Calculated properties

| formula | symmetry | case | method | remark | result | measured |
|---|---|---|---|---|---|---|
| AlGaN<sub>3</sub>Sc | P3m1 | uniaxial [1-100] strain of +1% | r2SCAN | without LO-TO splitting | maximum zone-center phonon frequency (no LO-TO splitting) 721 1/cm | - |
| AmCsSe<sub>2</sub> | P6<sub>3</sub>/mmc | - | r²SCAN+rVV10 | - | calculated energy gap for the semiconducting spin direction 3.03 eV | - |
| CoPtTi<sub>3</sub> | P2<sub>1</sub>/m | - | r2SCAN | - | net magnetization 0.0 μB/atom | - |
| Al<sub>2</sub>Cu | P2<sub>1</sub>/m | - | r2SCAN | - | average volume per atom 14 Å^3/atom | Al2Cu (I4/mcm): volume 14.96 Å³/atom (diffraction) |